1. Cs2SnBr2Cl4 [#139]: HSEsol (remark: doubtful: it includes the strain energy of another functional's geometry) ΔE_mix vs. Fm-3m Cs2SnCl6 and Fm-3m Cs2SnBr6 3.347 meV/atom
2. KAsBr6 [#148]: r2SCAN, of the electrons alone, at long wavelengths n_max − n_min 0.704, refr. index 3.068
3. ZrTaCu2 [#99]: EAM (force field) Voigt–Reuss–Hill shear modulus 40.13 GPa, Hill Young's modulus E_H 109.5 GPa, elastic constant C11 227.6 GPa, elastic constant C12 51.63 GPa, elastic constant C13 121.3 GPa, elastic constant C33 161.0 GPa
4. AlNbC [#160]: r2SCAN electronic density of states near the Fermi level (within about 0.2 eV) 0.190 states/eV per atom, mean magnitude of the group velocity on the Fermi surface 5.927 10⁵ m/s, unscreened plasma energy averaged over polarisation directions 3.771 eV, bare in-plane plasma frequency ω_p,ab 4.001 eV, c-axis unscreened plasma energy 3.264 eV, directionally averaged resistivity–mean free path product 20.86 10⁻¹⁶ Ω m²
5. Al3N2P [#156]: PBE V/N 13.5 Å³ per atom
6. Ta2Te [P4/nmm]: PBE net spin moment 0.00 μ_B/atom
7. ZrHfN2 [#166]: PET-OMAD-S (machine-learned potential) bulk modulus B 253 GPa
8. Ru2CuAl [#25]: PBEsol ν_VRH 0.343, longitudinal wave velocity of the polycrystalline aggregate 6.015 km/s, transverse elastic wave velocity in the polycrystal 2.940 km/s, Debye temperature derived from elastic moduli 416.9 K
9. AgPO3 [I41]: PBE ΔE_f -1.50 eV atom⁻¹
10. KHF2 [Pa-3]: r2SCAN+rVV10 V/N 15.2 Å³ per atom [measured: KHF2 (I4/mcm): volume 13.68 Å³/atom (diffraction)]
11. Y2MgRu2 [#71]: r2SCAN V/N 21.1 Å³ per atom
12. WRu2Al [#225]: r2SCAN bulk modulus B 275 GPa
13. half-Heusler TiPtGe [#216], external pressure of 6 GPa: PET-OMAD-S (machine-learned potential) V/N 16.7 Å³ per atom
14. TiNiSn [#216], using the HfNiSn cell parameters: WC calculated bandgap 0.43 eV
15. LiNbTe2 [#194]: PET-MAD, quasi-harmonic to first order (on a structure that the potential relaxed and DFT didn't) direction-averaged linear CTE at 300 K (MLIP) 15.1 ×10⁻⁶ K⁻¹, MLIP-predicted mode-averaged Gruneisen parameter at T = 300 K 1.32, axial thermal expansivity along a at T = 300 K using a machine-learned force field 7.9 ×10⁻⁶ K⁻¹, α_b (300 K, MLIP) 7.9 ×10⁻⁶ K⁻¹, MLIP-predicted c-axis CTE at 300 K 29.6 ×10⁻⁶ K⁻¹
16. Mn(HCO3)2 [#14]: r2SCAN+U+rVV10 largest atom-resolved magnetic moment 4.24 μB, μ_0M 0.00 T, energy change from FM to the most stable non-FM ordering -7 meV per magnetic atom
17. SnGeO4 [#216]: PBE lowest q = 0 optical phonon frequency ν_opt (minus sign if imaginary) -140.2 cm⁻¹, average ε_∞ 2.580
18. BaSiO2(OH)2 [#43]: HSE06 calculated bandgap 6.75 eV
19. VZrC2 [P-6m2]: PET-OMat-S (machine-learned potential) elastic constant C44 129.4 GPa, ν_VRH 0.350
20. NaPF6 [#225], +4.5% biaxial strain parallel to (001), zero out-of-plane strain: CHGNet 0.3.0 (machine-learned potential) E(ε) − E(0) 8.896 meV/atom, mean biaxial stress (tension positive) 1.851 GPa
21. 2H-CuInO2 [#194]: LDA calculated lowest direct band-gap energy E_dir 0.920 eV
22. KLiS [#129]: HSE06 calculated lowest direct band-gap energy E_dir 4.282 eV
23. Ba2SiSe3F2 [#62]: r2SCAN mass density 4.91 g cm⁻³, formation energy with respect to competing phases 28 meV/atom, atomization energy per atom 4.71 eV atom⁻¹
24. RhGeSe [#14]: HSE06 calculated bandgap 0.00 eV
25. MgNiO2 [#10]: HSE06 spin-alignment-induced bandgap narrowing in HSE06 0.74 eV, HSE06 band gap in the ferromagnetic state 4.31 eV
26. La2MnGaO6 [C2/m]: r2SCAN ΔE_f -2.96 eV atom⁻¹
27. cubic RuSe2: HSE06 calculated lowest direct bandgap 1.38 eV
28. BaAcScHfO6 [#2]: r2SCAN ΔE_f -3.73 eV atom⁻¹
29. Na2CaSbH [#123]: r2SCAN+rVV10 maximum eigenvalue of the hole effective-mass tensor 0.53 m_0, VB1–VB2 splitting at the VBM 2.29 eV, smallest splitting between the lowest and next conduction bands near the conduction band minimum 0.00 eV, smallest energy separation to the next band among states near the valence band maximum 0.00 eV, splitting between the spin-up and spin-down conduction band minima 0.00 eV, energy separation between the VBM and the opposite-spin valence band edge 0.00 eV
30. Tl3PO4 [#147]: r2SCAN+rVV10 mass density 7.82 g cm⁻³, formation energy with respect to competing phases -180 meV/atom, atomization energy per atom 4.44 eV atom⁻¹
31. Cd2HgS3 [#156]: PBE V/N 26.3 Å³ per atom
32. YThS2 [#166], wavelength: 633, thickness: 10: PBEsol minimum ħω_p over polarizations 5.91 eV, reflectivity at 633 nm 73 %, plasmonic figure of merit −ε′/ε″ at 633 nm 1.58, color coordinate L* 81, a* value 6, b* component in CIE L*a*b* color space 27